Simulation summary

rock-salt MnO in No. 225, start: HSE06 by G0W0 from HSE06 -> G0W0 quasiparticle band gap with an HSE06 starting point 3.72 eV, smallest direct QP gap between same-spin bands from one-shot GW on HSE06 4.32 eV, CBM spin splitting ΔE_CBM (G₀W₀/HSE06) 0.00 eV, valence band edge spin splitting (HSE06+G0W0) 0.00 eV [experimental value: band gap = 3.9 eV]
vacancy-ordered double perovskite Cs2PbCl6 in Fm-3m by PET-MAD-S 1.6 (machine-learned potential) -> cell volume per atom 33 Å³/atom [experimental value: volume = 31.57 Å³/atom (diffraction)]